Within vdW-DF3-opt2, HgAlSI (space group P3m1) is found to have a heat of formation of -0.75 eV/atom.

An In_Ag center in Ag₂In₂Te₃S (space group C2) (under the most favorable growth conditions for the defect) was studied in r2SCAN+rVV10 with HSE06 band edges (remark: further charges may be stable), where its formation energy (E_F = E_g/2) equals 0.80 eV.

γ-CoV₂O₆ was studied in HSE06, where its largest absolute integrated magnetization in any Co atomic sphere equals 2.60 μ_B. Experiment gives CoV2O6 (C2/m) an ordered moment of 4.77 μB (for Co, including a large orbital part, at 4 K, by neutron diffraction, on a powder).

Within r2SCAN, Hf₄BiAsP₂ (space group P-6m2) is found to have an average DOS within approximately ±0.2 eV of the Fermi level of 0.215 states/eV per atom.

Within r2SCAN, Y₆AgZn₅ (space group Cmmm) is found to have an ε_2^inter(0.5 eV) of 34, an ε_2^inter(0.75 eV) of 17, an ε_2^inter(1 eV) of 16, an ε_2^inter(1.25 eV) of 18, an ε_2^inter(1.5 eV) of 18 and an ε_2^inter(2 eV) of 15.

Within r2SCAN+U+rVV10, HgCoF₂ (space group R-3m) is found to have a heat of formation of -1.61 eV/atom.

C₂H₁₈F₆N₈O₂Si (space group P-1) was studied in r2SCAN+rVV10, where its B/G ratio equals 3.67, its longitudinal elastic wave velocity (v_l) equals 4.14 km/s, its shear-wave speed c_s equals 1.85 km/s, its Debye-averaged speed of sound equals 2.09 km/s, its Θ_D equals 308 K and its amorphous limit of the lattice thermal conductivity equals 1.1 W/m·K.

Sr₂Fe₃O₃S₂ (space group Pbam) was studied in r2SCAN, where its ΔE_hull equals 74 meV/atom, its cohesive energy E_c equals 4.97 eV/atom and its ρ equals 5.08 g/cm^3.

Within r2SCAN with HSE06 band edges, a Si_Se center in olivine-type Mg₂SiSe₄ (defect on 8d at 0.17, 0.52, 0.25, under the growth conditions where it forms most easily) (remark: further charges may be stable) is found to have a formation energy (E_F = E_g/2) of 3.23 eV.

Within r2SCAN, RbPu₂F₇ (space group Cmmm) (remark: has imaginary modes) is found to have a frequency of the most unstable phonon mode of -72 cm-1, a phonon cutoff frequency of 529 cm-1 and a highest LO phonon frequency at Γ of 505 cm-1.

Within r2SCAN+rVV10, C₈H₆BrCl₃O (space group P-1) is found to have an EFG tensor eigenvalue V_zz for O of -19.2 ×10²¹ V/m², an electric field gradient asymmetry η at the oxygen nucleus of 0.94, a magnitude of the O quadrupole coupling constant of 11.9 MHz, a highest zero-field quadrupole resonance frequency of the O nuclei of 3.17 MHz, an EFG tensor eigenvalue V_zz for Br of 73.0 ×10²¹ V/m² and an electric field gradient asymmetry η at the bromine nucleus of 0.06.

CaYNi₄In₂ (space group Pmm2) was studied in r2SCAN, where its Ca 3d PDOS at E_F (states/eV/Ca atom) equals 0.28, its Y 4d PDOS at E_F (states/eV/Y atom) equals 0.56, its Ni 3d PDOS at E_F (states/eV/Ni atom) equals 0.82, its In 5s PDOS at E_F (states/eV/In atom) equals 0.046 and its In 5p PDOS at E_F (states/eV/In atom) equals 0.39.

Within r2SCAN, CaScMg6 (space group P4/mmm) is found to have a ρλ figure of merit along the worst transport axis of 15.0 ×10⁻¹⁶ Ω m².

The (100) surface of Cs2WO4 (space group Pnma) was studied in r2SCAN+rVV10, where its E_surf equals 0.37 J/m².

BaPtGe₂Si (space group I4mm) was studied in r2SCAN, where its magnitude of the Ge quadrupole coupling constant equals 48.8 MHz, its highest zero-field quadrupole resonance frequency of the Ge nuclei equals 7.90 MHz, its EFG tensor eigenvalue V_zz for Si equals -2.81 ×10²¹ V/m² and its electric field gradient asymmetry η at the silicon nucleus equals 0.00.

Sr2Bi2O2Se3 (space group C2/m) (at 600 K) was studied in r2SCAN, where its median group velocity of heat-carrying phonons along the direction of highest thermal conductivity equals 1.3 km/s and its median phonon scattering time for heat-carrying modes in the direction of best heat conduction equals 1.7 ps.